Calculated properties

Compound, Space group, Case, measured, Theory, Remark, Calculated band gap [eV]
BBe2F2O3Tl, "R32, no. 155", -, -, DFT (r2SCAN), -, 4.78
As2Se3, "C2/m, no. 12", -1.5% [100] uniaxial strain, "unstrained As2Se3 (amorphous): optical gap 1.76 eV (300 K, liquid quenched)", HSE06+D3(BJ), -, 0.87
GaLi2O4V, "I-4, no. 82", -, -, TASK, -, 1.55
GaO4V, "P2/c, no. 13", -, -, hybrid DFT (HSE06), -, 2.90
MgNiTb, "Cmcm, no. 63", -, -, DFT (r2SCAN), 4f levels left out, 0.00
BiRh2Si3, "P2/m, no. 10", -, -, DFT (r2SCAN), -, 0.00
Cl5MoSTl2, "I4mm, no. 107", -, -, hybrid DFT (HSE06), -, 1.84
HfMg2Ta, "P4/mmm, no. 123", -, -, hybrid DFT (HSE06), -, 0.00
MgCd2Zn5O8, Pm, -, -, AM05, -, 0.62
Cl8Ge2InK, "P-1, no. 2", -, -, r2SCAN+rVV10, -, 3.28
CoNi4Pt3, "Imm2, no. 44", biaxially strained by +1% in the (100) plane, -, hybrid DFT (HSE06), -, 0.00
Ag4Ir6O19, Imm2, -, -, DFT (r2SCAN), -, 0.00
MgGa2Te4, P-42m, -, -, hybrid DFT (HSE06), -, 1.48
Pb3Si2, R-3m, -, -, DFT (PBEsol), -, 0.00
Ba3I8Rb2, "C2/m, no. 12", -, -, hybrid DFT (HSE06), -, 4.97
SnTaTe2, "P63/mmc, no. 194", -, -, r2SCAN+rVV10, -, 0.00
O5TeTlV, "Pna21, no. 33", -, -, hybrid DFT (HSE06), -, 3.54
GeRh4TiZn2, "I4mm, no. 107", -, -, hybrid DFT (HSE06), -, 0.00
GeSbSe, C2/m, -, -, HSE06+D3(BJ), -, 0.57
Nb7P4, "C2/m, no. 12", -, -, DFT (r2SCAN), -, 0.00
Cs2LuGaO4, P1, -, -, r2SCANh, -, 4.05
Fe2Ge2La, "I4/mmm, no. 139", -, "band gap 0 eV (a metal, no gap)", HSEsol, -, 0.00
AuNpO8P2, "P-1, no. 2", -, -, r2SCAN+U, -, 0.58
Ba2LaRh9, "R-3m, no. 166", -, -, DFT (r2SCAN), -, 0.00